DFT results

CdSrAg2Cl6 (R3) by MACE-MPA-0 (machine-learned potential) -> volume 27.1 Å³ per atom
delafossite cuprous aluminate (R-3m), uniaxial strain ∥ [0001]: +2% by PET-MAD-S 1.6 (machine-learned potential) -> volume 10.0 Å³ per atom [experiment: unstrained CuAlO2 (R-3m): volume 10.04 Å³/atom (diffraction)]
cubic perovskite BaNbO3 (Pm-3m), at 2 GPa by PET-OMAD-S (machine-learned potential) -> volume 13.4 Å³ per atom [experiment: BaNbO3 (Pm-3m) at ambient pressure: volume 13.18 Å³/atom (diffraction)]
Nb3N (R-3c) by HSE06 -> volume 14.7 Å³ per atom
Zn3Ni2Zr2 (C2/m) by r2SCAN -> volume 15.3 Å³ per atom
L12 FeNi3, uniaxial strain ∥ [110]: -1% by LDA -> volume 10.2 Å³ per atom [experiment: unstrained FeNi3 (Pm-3m): volume 11.14 Å³/atom (diffraction)]
Cu2HgO2 (P43212) by r2SCAN -> volume 13.7 Å³ per atom
MnPb5Sb2O11 (Cmcm) by r2SCAN+U -> volume 15.2 Å³ per atom [experiment: volume 14.98 Å³/atom (diffraction)]
Ru2CaS6 (P-31m) by MACE-MPA-0 (machine-learned potential) -> volume 19.1 Å³ per atom
TiNi4Zn2Ge (P4/mmm), P4/mmm order with 100% unlike pairs by PBEsol -> volume 12.0 Å³ per atom
SnBe2GeP4 (P2221) by r2SCAN -> volume 18.7 Å³ per atom
AlGa4Sc3As8 (Pm) by LDA -> volume 24.2 Å³ per atom